Computed values

Formula & Space group & System & Functional & Remark & Result & measured \\
\hline
HfTiAg & No. 129 & - & WC & - & density of states within about 0.2 eV of the Fermi level 1.040 states/eV per atom & - \\
ordered Ta$_{0.5}$Nb$_{0.5}$SiAs & No. 99 & - & r²SCAN & - & interband ε2 (3 eV) 26; interband ε2 (5 eV) 16 & - \\
Mg$_3$MnIr$_2$ & No. 227 & - & r²SCAN & - & nearest neighbours (Mn–Ir) 2.55 Å; nearest neighbours (Mg–Ir) 2.79 Å & - \\
Mn$_2$Ni$_3$IrGa$_2$ & No. 115 & - & r²SCAN & - & site moments (Mn) 3.66 μB; site moments (Ir) 0.38 μB & - \\
Y2Fe7 & R-3m & - & r²SCAN & - & volume 15 Å³ per atom & - \\
LaGa$_2$Ge$_2$ & No. 164 & - & r²SCAN & metallic, and in good metals electrons carry most of the heat & electronic thermal conductivity by Wiedemann Franz at 300 K 17 W/(m K); bulk over shear modulus 2.20; longitudinal sound speed 4.20 km/s; transverse sound speed 2.23 km/s; mean sound speed 2.49 km/s; Debye temperature 262 K; minimum lattice thermal conductivity 0.60 W/(m K) & - \\
ZrMoFe4 & F-43m & - & r²SCAN & - & magnetisation 1.35 T; spin polarisation at Fermi level 37 % & - \\
Cd$_2$Zn$_5$S$_7$ & No. 160 & - & vdW-DF-C09 & - & theoretical widest gap near the Fermi level 1.529 eV; theoretical gap between filled and empty levels 1.529 eV & - \\
BaAg$_2$As$_2$ & No. 139 & - & MACE-MPA-0 (machine-learned potential) & - & volume 24 Å³ per atom & volume 23.02 Å³/atom (295 K, diffraction) \\
LuSF & No. 166 & holes & HSE06 + SOC & - & Seebeck coefficient at 300 K (doping 1e+18 per cm³) 454 μV/K; Seebeck coefficient at 300 K (doping 1e+19 per cm³) 263 μV/K; Seebeck coefficient at 300 K (doping 1e+20 per cm³) 120 μV/K; Seebeck coefficient at 300 K (doping 1e+21 per cm³) 46 μV/K & - \\
Ca$_2$Sc$_2$O$_5$ & No. 63 & - & r²SCAN+rVV10 & - & net magnetic moment 0.0 μB per atom & - \\
La2Pd5 & Cccm & - & r²SCAN & - & electrons per atom (filled shells, La 5d) 2.0; band centre from the Fermi level (filled shells, La 5d) -2.82 eV; electrons per atom (filled shells, La 4f) 0.2; band centre from the Fermi level (filled shells, La 4f) -2.59 eV; electrons per atom (filled shells, Pd 4d) 9.3; band centre from the Fermi level (filled shells, Pd 4d) -3.03 eV & - \\